CoCu2SiSe4 (space group I-42m) was studied in r2SCAN+rVV10 (remark: not the ground state), where its calculated band gap equals 0.31 eV.

Within r²SCAN, C1 Ca1 Cu1 Mn1 (space group P4/nmm) is found to have a quadrupole coupling size (Mn) of 47.4 MHz, a highest NQR line (Mn) of 14.2 MHz, a field gradient Vzz (Cu) of 6.19 ×10²¹ V/m², a field gradient's asymmetry (Cu) of 0.00, a quadrupole coupling size (Cu) of 32.9 MHz and a highest NQR line (Cu) of 16.5 MHz.

Within PBEsol, Be2 Cd4 Hg1 Mg1 Te8 (space group Imm2) (+2.4% shear strain between [001] and [010]) is found to have a mean electron mass of 0.09 m_e.

Ba1 C1 F2 Mn1 O3 (space group P6_3/m) was studied in r2SCAN+U, where its energy of formation equals -2.73 eV/atom.

Co4 Mn3 Sb1 (space group I4/mmm) was studied in r²SCAN, where its colour CIELAB (L*) equals 76, its colour CIELAB (a*) equals -5, its colour CIELAB (b*) equals -5 and its colour CIELAB (C*) equals 8.

Os substituting for Fe (6-fold site) in Fe3O4 (space group I41/amd) (1 in 12) was studied in r2SCAN+rVV10 (remark: doubtful: it includes the strain energy of another functional's geometry), where its substitution energy equals 2.48 eV.

Al1 In1 La4 Zn2 (space group R-3m) was studied in r²SCAN, where its plasma frequency equals 2.53 eV, its rms Fermi velocity equals 2.48 ×10⁵ m/s, its resistivity times mean free path equals 24.4 ×10⁻¹⁶ Ω m², its lowest plasma frequency equals 2.26 eV, its highest plasma frequency equals 2.65 eV and its resistivity times mean free path along best axis equals 21.0 ×10⁻¹⁶ Ω m².

Within a hybrid's calculation of manganese's light (HSE06 ΔSCF on r2SCAN+U's structure, scaled to measurement), Mg1 Se5 Zn4 (space group I-4) is found to have an energy of Mn²⁺'s emission of 2.18 eV.